Calculated properties

As measured, EuCuO2 (R-3m) has a volume of 16.23 Å³/atom (diffraction). r2SCAN gives EuCuO2 [R-3m] an atomic volume of 16.4 Å³ per atom.
PBEsol predicts that CdHgTe2 [P3m1] has an atomic volume of 34.5 Å³ per atom.
Measurements on LaZn (Pm-3m) find a volume of 26.37 Å³/atom (diffraction). rSCAN gives CsCl-type LaZn [Pm-3m] an atomic volume of 26.3 Å³ per atom.
In experiments on KF (Fm-3m), the volume is 19.11 Å³/atom (diffraction). WC predicts that rocksalt KF has an atomic volume of 18.9 Å³ per atom.
In the lab, ZnO (P63mc) at ambient pressure shows a volume of 11.90 Å³/atom (293 K, diffraction). PBEsol gives ZnO [F-43m] (at 10 GPa) an atomic volume of 11.1 Å³ per atom.
r2SCAN predicts that KBaFe2O6 [P4/mmm] has an atomic volume of 11.6 Å³ per atom.
r2SCAN gives CaLaMg2Si2 [P4mm] an atomic volume of 23.8 Å³ per atom.
PBE gives Cu4TiS4 [I-42m] an atomic volume of 17.6 Å³ per atom.
r2SCAN predicts that Fe3Ga3O6(BO3)2 [P21/m] has an atomic volume of 10.2 Å³ per atom.
PET-OMat-S (machine-learned potential) gives NiCuAl2 [P4/mmm] an atomic volume of 12.5 Å³ per atom.
r2SCAN gives YAs2P3 [P21/m] an atomic volume of 22.1 Å³ per atom.
Stillinger-Weber (force field) gives Zn2STe [R3m] (+1.5% uniaxial strain along [0001]) an atomic volume of 24.5 Å³ per atom.